Simulation summary

Crystal & Space group & Functional & Result & expt. \\
\hline
AlV$_{2}$N & P6$_{3}$/mmc, hexagonal & r2SCAN & ε′(633 nm) 4.6; imaginary relative permittivity (2nk) at 633 nm 20 & - \\
Na$_2$CoPd$_2$O$_6$ & C2/m & HSE06 & magnitude of the largest Co magnetic moment within atomic spheres 2.61 μ_B & - \\
BiSr$_{2}$F$_{2}$ & I4/mmm, tetragonal & r2SCAN & ε′(633 nm) -0.45; imaginary relative permittivity (2nk) at 633 nm 0.28 & - \\
PdLaGe$_{2}$ & Cmcm, orthorhombic & r2SCAN & G 42.2 GPa; elastic modulus (E) 110 GPa; Poisson's ratio σ 0.31; ρ 7.66 g/cc; bulk modulus 95.9 GPa; universal elastic anisotropy index 0.19 & - \\
TlMgNpBr6 & P-31c & r²SCAN+U & main component V$_{zz}$ of the EFG tensor at Br -11.0 ×10²¹ V/m²; Br-site field-gradient asymmetry parameter 0.29; Br quadrupolar coupling constant C$_{Q}$ (absolute value) 81.8 MHz; maximum bromine nuclear quadrupole resonance (NQR) frequency 41.5 MHz & - \\
ε-Cu3Sn & Pmmn & r2SCAN & a-axis resistivity at 300 K 5.5 micro-ohm cm; 300 K resistivity in the b direction 6.3 micro-ohm cm; ρ$_{c}$(300 K) 7.1 micro-ohm cm & Cu3Sn (Cmcm): resistivity = 8.93 μΩ cm (polycrystal, 295 K, van der Pauw); Cu3Sn (ε, orthorhombic, Cmcm): resistivity = 8.8 μΩ cm \\
VRb$_{2}$I$_{2}$Cl$_{4}$ & I4/mmm, tetragonal & r²SCAN+U+rVV10 & minimum V–Cl interatomic distance 2.30 Å; minimum V–I interatomic distance 2.75 Å; minimum Rb–Cl interatomic distance 3.67 Å & - \\
Ir$_{9}$Ti$_{2}$Sc & P4/mmm, tetragonal & r2SCAN & ε′(633 nm) 15; imaginary relative permittivity (2nk) at 633 nm 27 & - \\